First-principles data

| Formula | Symmetry | System | Method | Remark | Result | measured |
|---|---|---|---|---|---|---|
| CaZnSn | P6₃/mmc | negative charge carriers (e⁻) | r²SCAN+SOC | The undoped crystal's own electrons and holes change the coefficient by 10 μV/K or more up to 10²¹ per cm³ at 300 K, up to 10²¹ at 600 K and up to 10²¹ at 900 K, and the second set's often at heavier doping and lower temperature too. Those values hang on the overlap, and on giving electrons and holes the same relaxation time. r2SCAN can close a real gap. HSE06 gives these bands no gap | maximum power factor per unit relaxation time (PF/τ) at room temperature 18 ×10¹⁰ W/(m K² s); maximum power factor per unit relaxation time (PF/τ) at 600 K 56 ×10¹⁰ W/(m K² s); maximum power factor per unit relaxation time (PF/τ) at 900 K 85 ×10¹⁰ W/(m K² s) | - |
| C2H5O3Re | P21/c | at 3 GPa | SCAN | doubtful | electron effective mass m* 4.79 m_0 | - |
| Cs₃PmAc₂Te₆ | C2/m | - | hybrid DFT (HSE06) | 4f levels left out | calculated smallest direct band-gap energy Eg,dir 2.65 eV; calculated electronic band gap Eg with SOC included 2.02 eV; calculated minimum direct band gap with spin-orbit coupling 2.47 eV | - |
| YMg2GeN | P4/mmm | - | DFT (r2SCAN) | - | fraction of incident sunlight absorbed by an opaque specimen 58 %; light transmittance τv of a 10 nm layer 29 %; width of the hyperbolic frequency range 0.00 eV; interband ε2 averaged over 800–2500 nm 12 | - |
| YSeS | Pmmm | 1 + 1 superlattice | r²SCAN-L | - | electron effective mass m* 0.34 m_0 | - |
| VPd2Pt2 | P4/m | 1 + 1 superlattice | PET-OMat-S (machine-learned potential) | - | modulus of rigidity (Hill average) 75.50 GPa; E_Hill 202.1 GPa; isotropic Poisson ratio (VRH) 0.338; longitudinal wave velocity of the polycrystalline aggregate 4.598 km/s; polycrystalline transverse sound velocity 2.275 km/s; θD from the mean sound velocity 309.1 K | - |
| MnFeAl₁₂ | Amm2 | v_Al⁰ center (next to 9 Al, 1 Fe and 1 Mn), 28-atom cell, μi = μi(pure element) | DFT (r2SCAN) | - | formation energy 1.6 eV | - |
| MgPdAg2 | P4/mmm | - | DFT (r2SCAN) | - | Ag–Ag nearest-neighbor distance 2.81 Å; nearest-neighbour Mg–Pd distance 2.81 Å | - |
| Sr₃Co(CN)₃(112̄0) surface | P6₃/m | terminated by N (out of SrN) over Sr (out of SrN), N (out of SrN), C, Sr (out of SrN) and SrCN, from the bulk band edges | hybrid DFT (HSE06) | - | surface electron affinity χ 1.0 eV | - |
| NaDySe2 | R-3m | holes | hybrid DFT (HSE06) | - | thermopower at 900 K for a doping level of 1e+18 cm⁻³ 723 μV/K; thermopower at 900 K for a doping level of 1e+19 cm⁻³ 525 μV/K; thermopower at 900 K for a doping level of 1e+20 cm⁻³ 331 μV/K; thermopower at 900 K for a doping level of 1e+21 cm⁻³ 153 μV/K | - |
| calcium subnitride | R3̄m | - | r²SCAN+rVV10 | - | bare intraband plasma frequency ħω_p 2.82 eV; minimum Drude plasma frequency over polarization directions 0.90 eV; lowest plasmon frequency 1.45 eV; threshold photon energy ħω_ib for interband absorption 1.93 eV; energy width of the transparent range above the plasmon 0.48 eV; fraction of incident sunlight absorbed by an opaque specimen 67 % | plasma energy 2.78 eV (Drude-Lorentz fit to reflectivity) |
| ZnHf2Zr3Ta2O16 | P21 | - | DFT (r2SCAN) | - | V/N 11 Å³ per atom | - |
| Sr₂Pd₄Sb₃As | P4̄m2 | - | DFT (r2SCAN) | - | CIELAB lightness 78; CIELAB a* (+ red, − green) 0.00; CIE 1976 b* coordinate 34; chroma (C*ab) 34 | - |
| Pb₃SnO₆ | R3̄ | P = 6 GPa | DFT (LDA) | - | lowest zone-center optical phonon frequency (negative if imaginary) 58.40 cm⁻¹ | - |
| CsHoCdTe3 | Cmcm | Ba on Cs's site | hybrid DFT (HSE06) | 4f levels left out | transition level ε(+/-) measured from the VBM 2.00 eV; transition level ε(+/-) measured down from the CBM 0.19 eV | - |
| MgAl₄HfN₆ | Cm | - | hybrid DFT (HSE06) | - | calculated smallest direct band-gap energy Eg,dir 5.10 eV; calculated electronic band gap Eg with SOC included 4.90 eV | - |
| α-potassium acid fluoride | I4/mcm | Sr_K center, optimal growth conditions for forming the defect | r²SCAN with HSE06 band edges | - | E_f(q = +1, EF = E_VBM) -4.34 eV; E_f(q = 0, EF = E_VBM) 4.84 eV | - |
| CrV₂S₄(1 0 0) surface | C2/m | terminated by half a plane of Cr over S | DFT (r2SCAN) | - | workfunction 3.9 eV | - |
| amorphous Co₀.₆₁Fe₀.₂₃P₀.₁₆ | - | - | DFT (r2SCAN) | a learned potential made the glass | density ρ 7.959 g/cm3; mean coordination number (MCN) 12.305; mean nearest-neighbour bond distance 2.517 Å; energy of formation from the elements -0.084 eV atom⁻¹ | - |
| monoclinic lanthanum scandium borate | C2/c | - | DFT (r2SCAN) | - | vibrational frequency with the highest IR intensity 1232 cm⁻¹; integrated IR intensity (strongest peak) 4413 km/mol; summed IR intensity ΣI_IR 22233 km/mol; highest infrared-active longitudinal optical mode frequency 1426 cm⁻¹ | - |
| HfFe₄Cu | F4̄3m | - | r²SCAN+SOC | - | orbital moment of Hf for a-axis magnetisation -0.036 μ_B; orbital moment of Fe for a-axis magnetisation 0.041 μ_B; orbital moment of Cu for a-axis magnetisation 0.013 μ_B | - |
| AgPtAsS₂ | Cmc2₁ | - | r²SCAN+SOC | The undoped crystal's own electrons and holes change the coefficient by 10 μV/K or more up to 10¹⁸ per cm³ at 300 K, up to 10¹⁹ at 600 K and up to 10²⁰ at 900 K, and the second set's often at heavier doping and lower temperature too. Those values, of which some even have their sign reversed, hang on the gap, and on giving electrons and holes the same relaxation time. r2SCAN usually makes a gap too narrow. HSE06 gives these bands a gap of 0.69 eV | thermopower S (undoped, c direction, 300 K) -339 μV/K; thermopower S (undoped, c direction, 600 K) -236 μV/K; thermopower S (undoped, c direction, 900 K) -175 μV/K | - |
| Sr₃La₄O₉ | R3 | - | DFT (r2SCAN) | - | electron occupation of the 5d subshell per lanthanum atom 1.3; centre of gravity of the occupied La 5d states with respect to the top of the valence band -1.78 eV; electron occupation of the 4f subshell per lanthanum atom 0.2; centre of gravity of the occupied La 4f states with respect to the top of the valence band -0.97 eV; electron occupation of the 2p subshell per oxygen atom 4.9; centre of gravity of the occupied O 2p states with respect to the top of the valence band -1.23 eV | - |
| Ba₆SnNb₄O₁₈(101̄4) surface | R3̄m | terminated by BaO over Ba, from the bulk band edges | DFT (r2SCAN) | - | surface electron affinity χ 1.2 eV | - |
| Bi2MoO4(TeO3)2 | C2/c | - | r²SCAN+SOC | - | valence-band spin splitting Δv 0.00 meV; valence-band linear Rashba/Dresselhaus spin-splitting coefficient 0.00 eV Å; spin-orbit-induced spin splitting in the conduction band 0.00 meV; coefficient α of the linear-in-k spin splitting in the conduction band 0.00 eV Å | - |
| Mg2Cd3TeS4 | Cmc21 | light: lamp, lifetime: 1, gap: HSE06, bands: semilocal | HSE06, with r²SCAN's spin-orbit correction | - | calculated cell absorber Eg 2.37 eV | - |
| Cu₄ZnAl₃ | Pmma | - | DFT (r2SCAN) | - | average partial charge on copper by Bader partitioning -0.96 e; average partial charge on zinc by Bader partitioning -0.05 e; average partial charge on aluminum by Bader partitioning 1.30 e | - |
| Al(100) (Fm3̄m) on a Rb₂HgO₂(110) (I4/mmm) substrate, coincidence cell 3 | - | - | r²SCAN+rVV10 | this method failed a lab check: work of separation | W_sep 1.45 J m⁻² | - |
| VRh₃Ga₂ | P4/mmm | - | DFT (r2SCAN) | - | EFG tensor eigenvalue Vzz for V 0.93 ×10²¹ V/m²; EFG asymmetry parameter η at the V site 0.18; magnitude of e²qQ/h at the V site 1.17 MHz; highest ν_NQR(V) 0.250 MHz; EFG tensor eigenvalue Vzz for Ga -2.03 ×10²¹ V/m²; EFG asymmetry parameter η at the Ga site 0.02 | - |
| amorphous Te₀.₅₄Ge₀.₂₇As₀.₁₉ | - | - | r²SCAN+rVV10 | a learned potential made the glass | harmonic specific heat at 100 K 0.186 J g⁻¹ K⁻¹; harmonic specific heat at 150 K 0.212 J g⁻¹ K⁻¹; harmonic specific heat at 200 K 0.224 J g⁻¹ K⁻¹; harmonic specific heat at 250 K 0.231 J g⁻¹ K⁻¹; harmonic specific heat at room temperature 0.234 J g⁻¹ K⁻¹; harmonic specific heat at 400 K 0.238 J g⁻¹ K⁻¹ | - |
| C₄H₄ClCuN₂S | P1̄ | - | r²SCAN+rVV10 | - | stiffness coefficient c11 19.4 GPa; stiffness coefficient c12 15.4 GPa; stiffness coefficient c13 14.7 GPa; stiffness coefficient c22 38.5 GPa; stiffness coefficient c23 22.8 GPa; stiffness coefficient c33 45.1 GPa | - |
| Y₅HfN₆ | C2/m | - | DFT (r2SCAN) | - | electron occupation of the 4d subshell per yttrium atom 1.5; DOS-weighted average of E − EF over occupied Y 4d states -3.68 eV; electron occupation of the 5d subshell per hafnium atom 2.0; DOS-weighted average of E − EF over occupied Hf 5d states -4.05 eV; electron occupation of the 2p subshell per nitrogen atom 4.2; DOS-weighted average of E − EF over occupied N 2p states -3.66 eV | - |